Computed values

Compound; Symmetry; Case; Theory; Remark; Result; observed
iridium tetrafluoride; Cmce; -; r2SCAN+rVV10 shifted to the HSE06 gap; -; "long-wavelength refractive index 2.09; ε∞ 4.36; n(589 nm) 1.99; birefringence in the long-wavelength limit 0.288; birefringence at a wavelength of 589 nm 0.381; threshold energy for direct absorption of 1 per micrometer 1.84 eV"; -
Cu2InAlSeS3; P1; -; r²SCAN; signs depend on the cell's orientation; "piezoelectric charge constant (d21) -0.5 pC/N; piezoelectric charge constant (d22) -0.3 pC/N; piezoelectric charge constant (d23) 0.3 pC/N; piezoelectric charge constant (d24) 0.0 pC/N; piezoelectric charge constant (d25) 4.3 pC/N; piezoelectric charge constant (d26) 0.2 pC/N"; -
PrGeSi; Imma; -; r²SCAN; -; "Pr-5d N(EF) per eV per Pr atom 0.43; Ge-4s N(EF) per eV per Ge atom 0.10; Ge-4p N(EF) per eV per Ge atom 0.24; Si-3p N(EF) per eV per Si atom 0.21"; -
CoNb; Pnma; -; r²SCAN; -; "unscreened Drude plasma frequency ħω_p 2.11 eV; minimum Drude plasma frequency over polarization directions 1.75 eV; lowest plasmon energy 17.28 eV; absorptance averaged over the solar spectrum in the opaque limit 39 %; T_vis of a 10 nm film 13 %; hyperbolic window width 0.00 eV"; -
Cs2Al2Sb2O7; P-3m1; -; r²SCAN; -; heat of formation -2.33 eV/atom; -
strontium peroxide; I4/mmm; -; r2SCAN+D4; -; heat of formation -2.13 eV/atom; formation enthalpy -153.6 kcal/mol (298 K)
AgCa; Pm-3m; -; HSE; -; theoretical band gap 0.00 eV; -
Ga5Pd2Sr; Immm; -; r²SCAN; -; "transition temperature Tc calculated with μ* set to 0.10 1.5 K; transition temperature Tc calculated with μ* set to 0.16 0.53 K"; -
MgSi2; R-3m; with the lattice vectors of MgGe2; LDA; -; "average DOS within approximately ±0.2 eV of the Fermi level 0.292 states/eV per atom; ⟨vF⟩ 7.341 10⁵ m/s"; -
Al2Hf2O7; Fd-3m; -; GGA-PBEsol; -; average volume per atom 9.9 Å^3/atom; -
USc2Na3Te6; C2/m; -; r2SCAN+rVV10 shifted to the HSE06 gap; -; "refractive index n for 589 nm light polarised normal to (001) 2.64; n (λ = 589 nm, E at 20° to b) 2.79; refractive index at 589 nm for light polarized at 21° to a 2.86"; -
Mg6FeGe2; P-62m; -; GGA-PBEsol; -; heat of formation -0.02 eV/atom; -
MgCo4Al8; I4/mmm; -; r²SCAN; -; "reflectance dip wavelength 550 nm; reflectance at the dip 41 %"; -
VNbLu2O8; C2; at a pressure of 1.5 GPa; LMBJ; -; theoretical Eg^dir 3.567 eV; -
Li3PSe4; Pmn21; -; r2SCAN+rVV10; -; "shear modulus G 11 GPa; Young's modulus of elasticity 30 GPa"; -
Ga4Au3CuLa2; P-4m2; -; r²SCAN; -; "intraband plasma frequency 4.82 eV; rms Fermi velocity ⟨v_F²⟩^(1/2) 5.80 ×10⁵ m/s; ρλ 13.2 ×10⁻¹⁶ Ω m²; min. plasma freq. 3.77 eV; plasma frequency along the direction where it is highest 5.26 eV; figure of merit ρλ along the optimal transport axis 11.2 ×10⁻¹⁶ Ω m²"; -
Ti8C3As2N3; P-3m1; -; r²SCAN; -; "principal component of the electric field gradient at the arsenic site -9.84 ×10²¹ V/m²; quadrupole asymmetry parameter for arsenic 0.00; As quadrupolar coupling constant CQ (absolute value) 74.0 MHz; highest-frequency As NQR line 37.0 MHz"; -
SnPt6Y2; C2/m; -; r²SCAN; -; elastic modulus c46 -0.6 GPa; -
W2La2O9; P-1; vacant O site, 2i Wyckoff site with reduced coordinates (0.18, 0.53, 0.9); DD-RSH-CAM; further charges may be stable; "transition level ε(+2/+1) measured from the VBM 4.30 eV; transition level ε(+2/+1) measured down from the CBM 1.29 eV; transition level ε(+1/0) measured from the VBM 5.24 eV; transition level ε(+1/0) measured down from the CBM 0.35 eV"; -
AgCuB2F8; P-3m1; -; r²SCAN; -; theoretical band gap 1.17 eV; -
NiRe2O8; C2/m; (11-1) surface, ending in O over O and O, from the bulk band edges; HSE; -; VBM depth below vacuum 9.10 eV; -
AgBi6O20As4; P-1; -; r²SCAN; -; "elastic modulus c24 1.5 GPa; elastic modulus c25 1.3 GPa; elastic modulus c26 0.6 GPa; elastic modulus c34 5.5 GPa; elastic modulus c35 -0.6 GPa; elastic modulus c36 5.9 GPa"; -
BeSiSb2; Pna21; -; r²SCAN; -; "D_calc 4.75 g/cm³; decomposition energy ΔEd (compound minus competing phases) 46 meV/atom; crystal binding energy relative to isolated atoms 3.35 eV/atom"; -
GaAuMg6; I4/mmm; -; r²SCAN; -; "principal component of the electric field gradient at the gallium site -2.50 ×10²¹ V/m²; quadrupole asymmetry parameter for gallium 0.00; Ga quadrupolar coupling constant CQ (absolute value) 10.3 MHz; highest-frequency Ga NQR line 5.17 MHz"; -
Sr4CrMoO8; C2/m; -; r2SCAN+U; -; "Mo–O nearest-neighbor distance 1.88 Å; Cr–O nearest-neighbor distance 1.95 Å; Sr–O nearest-neighbor distance 2.44 Å"; -
CrNaF4; P21/c; -; r2SCAN+U; -; average volume per atom 12.4 Å^3/atom; volume 12.66 Å³/atom (diffraction)
SnBa3P3; P21/c; electron carriers; r2SCAN + SOC; The undoped crystal's own electrons and holes change the coefficient by 10 μV/K or more up to 10¹⁸ per cm³ at 900 K, and the second set's often at heavier doping and lower temperature too. Those values hang on the gap, and on giving electrons and holes the same relaxation time. r2SCAN usually makes a gap too narrow. HSE06 gives these bands a gap of 1.37 eV; "thermoelectric power at 300 K and a carrier density of 1e+18 cm⁻³ -530 μV/K; thermoelectric power at 300 K and a carrier density of 1e+19 cm⁻³ -333 μV/K; thermoelectric power at 300 K and a carrier density of 1e+20 cm⁻³ -155 μV/K; thermoelectric power at 300 K and a carrier density of 1e+21 cm⁻³ -47 μV/K"; -
SnHgCu2S4; I-42m; -; HSE; -; theoretical Eg^dir 0.742 eV; band gap 0.9 eV (powder, diffuse reflectance)
BiInSe2; R3m; -; r2SCAN + SOC; The undoped crystal's own electrons and holes change the coefficient by 10 μV/K or more up to 10¹⁸ per cm³ at 300 K, up to 10¹⁹ at 600 K and up to 10²⁰ at 900 K, and the second set's often at heavier doping and lower temperature too. Those values hang on the gap, and on giving electrons and holes the same relaxation time. r2SCAN usually makes a gap too narrow. HSE06 gives these bands a gap of 0.20 eV; "σ/τ (undoped, 300 K) 0.041 ×10¹⁸ per Ω m s; σ/τ (undoped, 600 K) 0.83 ×10¹⁸ per Ω m s; σ/τ (undoped, 900 K) 3.4 ×10¹⁸ per Ω m s"; -
CoFeP2; Pmn21; -; r²SCAN; -; "unscreened Drude plasma frequency ħω_p 3.13 eV; minimum Drude plasma frequency over polarization directions 2.42 eV; lowest plasmon energy 22.56 eV; interband transition threshold 0.35 eV; absorptance averaged over the solar spectrum in the opaque limit 53 %; T_vis of a 10 nm film 23 %"; -
Ni20Mg3P6; Fm-3m; -; r²SCAN; -; "shear modulus G 72.7 GPa; Young's modulus of elasticity 193 GPa; Poisson's ratio ν 0.33; D_calc 7.15 g/cm³; bulk modulus B 189 GPa; AU 0.03"; -
MoTeSe (010) surface; Pnnm; -; r2SCAN+rVV10; -; VBM depth below vacuum 5.13 eV; -